Computed values

## LiH₂PO₄ (Pna2₁)
r²SCAN results
remark: without LO-TO splitting
highest zone-center phonon: 3252 cm⁻¹

## MgCuCl3 (R-3)
PET-OMAD-S (machine-learned potential) results
remark: without LO-TO splitting
highest zone-center phonon: 315 cm⁻¹

## Ag₂BC₂ (I4/mmm), in the unit cell of Mg₂BC₂
PET-OMat-S (machine-learned potential) results
remark: without LO-TO splitting
highest zone-center phonon: 1606 cm⁻¹

## Aurivillius-phase BaBi₂Nb₂O₉
MACE-MPA-0+D3(BJ) (machine-learned potential) results
remark: without LO-TO splitting
highest zone-center phonon: 772 cm⁻¹

## Zr₄N (Cmmm)
PBEsol results
remark: without LO-TO splitting
highest zone-center phonon: 526 cm⁻¹

## WTa₃C₄ (Amm2)
PET-OMAD-S (machine-learned potential) results
remark: without LO-TO splitting
highest zone-center phonon: 740 cm⁻¹

## K₂Cd₆Te₇ (P4₂nm)
r²SCAN+rVV10 results
remark: without LO-TO splitting
highest zone-center phonon: 201 cm⁻¹

## wurtzite SiC
r²SCAN results
remark: without LO-TO splitting
highest zone-center phonon: 846 cm⁻¹
observed: SiC (3C (zinc blende), F-43m): highest zone-centre phonon 797.5 cm⁻¹ (292 K, FTIR reflectance)

## ordered Rb₀.₅Li₀.₅I (Cmcm)
MACE-MPA-0 (machine-learned potential) results
remark: without LO-TO splitting
highest zone-center phonon: 280 cm⁻¹

## ordered Mg₀.₅Hg₀.₅O (R3̄m)
PBEsol results
remark: without LO-TO splitting
highest zone-center phonon: 665 cm⁻¹

## ZnLaAg₂ (R3̄m)
WC results
remark: without LO-TO splitting
highest zone-center phonon: 190 cm⁻¹

## Ag₂HgGeTe₂Se₂ (Fmm2)
r²SCAN+rVV10 results
remark: has imaginary modes; without LO-TO splitting
highest zone-center phonon: 246 cm⁻¹

## TaWV₂S₈ (Pmm2), +1.6% isotropic strain within the (010) plane
rVV10 results
remark: without LO-TO splitting
highest zone-center phonon: 384 cm⁻¹

## ZrHf₂SSe₅ (P3m1), at p = 1 GPa
rVV10 results
remark: without LO-TO splitting
highest zone-center phonon: 305 cm⁻¹

## Ga₃O₃(PO₄) (R3m)
r²SCAN results
remark: without LO-TO splitting
highest zone-center phonon: 1136 cm⁻¹

## HfSi₂O₆ (Cm)
MACE-MPA-0 (machine-learned potential) results
remark: without LO-TO splitting
highest zone-center phonon: 874 cm⁻¹

## BaFe₂OS₂ (Pmmn)
r²SCAN results
remark: without LO-TO splitting
highest zone-center phonon: 655 cm⁻¹

## Hf₄AuGaN₂ (P6̄m2)
MACE-MPA-0 (machine-learned potential) results
remark: without LO-TO splitting
highest zone-center phonon: 331 cm⁻¹

## BaMoOF₄ (Pbcm)
r²SCAN+U results
remark: without LO-TO splitting
highest zone-center phonon: 688 cm⁻¹

## MgMoO₄·H₂O (P1̄)
r²SCAN results
remark: without LO-TO splitting
highest zone-center phonon: 3651 cm⁻¹

## BaGeTeO₆ (P312)
r²SCAN results
remark: without LO-TO splitting
highest zone-center phonon: 712 cm⁻¹

## Cs₄In₄PoTe₃ (I4mm)
r²SCAN results
remark: without LO-TO splitting
highest zone-center phonon: 103 cm⁻¹

## Cu₂MgGeSe₄ (I4̄)
PBEsol results
remark: without LO-TO splitting
highest zone-center phonon: 288 cm⁻¹

## BeCd₂ZnS₄ (R3m), +2.4% axial strain along [112̄0] at fixed cross-section
PBEsol results
remark: without LO-TO splitting
highest zone-center phonon: 594 cm⁻¹

## TiNi₂P₂ (P3̄m1)
MACE-MPA-0 (machine-learned potential) results
remark: without LO-TO splitting
highest zone-center phonon: 342 cm⁻¹

## CaCN2 (R-3m)
r²SCAN results
remark: without LO-TO splitting
highest zone-center phonon: 2070 cm⁻¹
observed: highest zone-centre phonon 2031 cm⁻¹ (powder, IR absorption)

## Co₃GeAl₂ (P4/mmm)
HSE06 results
remark: without LO-TO splitting
highest zone-center phonon: 362 cm⁻¹

## Tl3BiSe3 (R3m)
PBEsol results
remark: without LO-TO splitting
highest zone-center phonon: 164 cm⁻¹

## TlPbGaCl6 (P3)
PBEsol results
remark: without LO-TO splitting
highest zone-center phonon: 282 cm⁻¹

## Y₄TiO₄Se₄ (C2/m)
r²SCAN results
remark: has imaginary modes; without LO-TO splitting
highest zone-center phonon: 622 cm⁻¹

## FrCs2I2Br (Cm)
PBEsol results
remark: without LO-TO splitting
highest zone-center phonon: 80 cm⁻¹

## VW2Se2S2 (P-1)
r²SCAN+rVV10 results
remark: without LO-TO splitting
highest zone-center phonon: 345 cm⁻¹